BEEF-vdW predicts that Y3Ge2 [R-3m] has a mean atomic volume of 29.3 A^3/atom.

r²SCAN+D3(BJ)-ATM+SOC gives Mo6MgCd [P-4m2] (2/2 SL) a mean atomic volume of 15.9 A^3/atom.

r²SCAN gives SiPN3 [P2_1] a mean atomic volume of 11.2 A^3/atom.

MACE-MPA-0 (machine-learned potential) predicts that MnFe5GeGa [Amm2] (+0.5% uniaxial strain along [010]) has a mean atomic volume of 12.1 A^3/atom.

r²SCAN predicts that YFeCo [P-6m2] has a mean atomic volume of 17.8 A^3/atom.

r²SCAN predicts that Sr5C2Te [Cm] has a mean atomic volume of 37.9 A^3/atom.

r²SCAN gives Heusler Ni2HfAl [Fm-3m] a mean atomic volume of 13.8 A^3/atom.

LAK predicts that SrSO2 [Aea2] has a mean atomic volume of 16.6 A^3/atom.

GGA-PBEsol gives CaGa2B2O7 [R32] a mean atomic volume of 13.7 A^3/atom.

r²SCAN+U predicts that BiNiSc2O6 [R3] has a mean atomic volume of 12.2 A^3/atom.

HSE predicts that IrPd5Si3 [I-4m2] has a mean atomic volume of 15.0 A^3/atom.

GGA-PBEsol predicts that Ti4AsSiN2 [P-6m2] has a mean atomic volume of 12.3 A^3/atom.

r²SCAN predicts that La2MnRh4Ge3 [P-4m2] has a mean atomic volume of 18.6 A^3/atom.

r²SCAN+U gives Bi2NiHfO6 [P2_1/c] a mean atomic volume of 12.8 A^3/atom.

GGA-PBEsol gives SrPtZnAs2 [I-4m2] a mean atomic volume of 20.0 A^3/atom.

r²SCAN+rVV10 gives Si13Se2 [P-4m2] a mean atomic volume of 21.2 A^3/atom.

r²SCAN predicts that La2RhZn7 [P-4m2] has a mean atomic volume of 19.1 A^3/atom.

r²SCAN predicts that Y3Fe2Ni7 [R-3m] has a mean atomic volume of 14.5 A^3/atom.

r²SCAN gives ZrCrCo [Amm2] a mean atomic volume of 14.9 A^3/atom.

MACE-MPA-0 (machine-learned potential) gives V4C3O [R-3m] a mean atomic volume of 9.9 A^3/atom.

r²SCAN+rVV10 gives LaAgSb2 [P4/nmm] a mean atomic volume of 26.4 A^3/atom.

r²SCAN+rVV10 predicts that Ca2FeO2F2 [I4/mmm] has a mean atomic volume of 12.6 A^3/atom.

r²SCAN+rVV10 gives Bi2WO7 [Fmm2] a mean atomic volume of 14.2 A^3/atom.

GGA-PBEsol predicts that Y3Pd2In3 [P-62m] (-0.8% biaxial strain in the (0001) plane) has a mean atomic volume of 22.5 A^3/atom.

SevenNet-0 (machine-learned potential) gives CsCl-type RhIn [Pm-3m] (-2% biaxial strain in the (001) plane) a mean atomic volume of 16.9 A^3/atom. Experimentally, unstrained RhIn (Pm-3m) has a volume of 16.32 Å³/atom (diffraction).

r²SCAN gives KRhSb [P4/nmm] a mean atomic volume of 31.9 A^3/atom.

r²SCAN+U gives ZnNi4O8 [R-3m] a mean atomic volume of 10.5 A^3/atom.

r²SCAN-L predicts that Y6C2NO3 [C2/m] has a mean atomic volume of 14.8 A^3/atom.

EAM (force field) predicts that Fe2PtPd4Ni5 [Pm] (+0.75% biaxial strain in the (001) plane) has a mean atomic volume of 12.8 A^3/atom.

r²SCAN gives Mo2AsP [Pmn2_1] a mean atomic volume of 15.4 A^3/atom.

r²SCAN gives ScMgAg3 [Cmcm] a mean atomic volume of 18.4 A^3/atom.

r²SCAN gives NaReN2 [P6_3/mmc] a mean atomic volume of 10.4 A^3/atom.